Simulation summary

compound, space group, theory, remark, E_form [eV/atom], lab value
Y5Rh6In, Immm, DFT (r2SCAN), -, -0.8, -
ZrTiN₂, Pmma, DFT (r2SCAN), -, -1.8, -
C15 ZrMo2, Fd-3m, hybrid DFT (HSE06), -, -0.1, "formation enthalpy -17.4 kJ/mol, or -0.06011 eV/atom (powder, high-temperature direct synthesis calorimetry)"
Ga₃WN₅, P3m1, DFT (r2SCAN), -, -0.5, -
SrInS2Cl, C2/m, r²SCAN+SOC, doubtful: it includes the strain energy of another functional's geometry, -1.6, -
CrSb₂F₁₂, P1̄, r²SCAN+U+rVV10, -, -2.5, -
Cu₃P (copper(I) phosphide), P6₃cm, DFT (r2SCAN), -, 0.0, formation enthalpy -36.2 kcal/mol (298 K)
chalcopyrite zinc germanium nitride, -, DFT-PBEsol, -, -0.3, -